Simulation summary

Calculations on Sr2CaZnN (P4/mmm) with r²SCAN+rVV10 yield a V/N of 26.5 A^3/atom. Calculations on CoTi4Zr (P4/mmm) with SevenNet-l3i5 (machine-learned potential) yield a V/N of 17.3 A^3/atom. With DFT (r2SCAN), we obtain for La3Si2O7Cl3 (P21) a V/N of 16.4 A^3/atom. When it is measured, the volume is 16.28 Å³/atom (293 K, diffraction). Calculations on AlGe5 (Imm2) with DFT (r2SCAN) yield a V/N of 23.2 A^3/atom. With r²SCAN+D3(BJ)-ATM+SOC, we obtain for Au2Cs3I (Immm) a V/N of 50.4 A^3/atom. Calculations on Sc4CNSe2 (P2/m) with DFT (r2SCAN) yield a V/N of 15.8 A^3/atom. With DFT (r2SCAN), we obtain for rock-salt InAs a V/N of 23.0 A^3/atom. When InAs (F-43m) is measured, the volume is 27.79 Å³/atom (diffraction). Calculations on PtNaRbCl6 (P312) with r²SCAN+rVV10 yield a V/N of 29.8 A^3/atom. With DFT (r2SCAN), we obtain for Pb2Ti3O8 (C2/m) a V/N of 13.9 A^3/atom. With DFT (r2SCAN), we obtain for Nb2Co3Rh3 (Pmmm) a V/N of 13.5 A^3/atom. Calculations on PdMgSn (F-43m) with DFT (LDA) yield a V/N of 20.3 A^3/atom. Calculations on Al5SiAs4 (I-4) with DFT (r2SCAN) yield a V/N of 23.1 A^3/atom.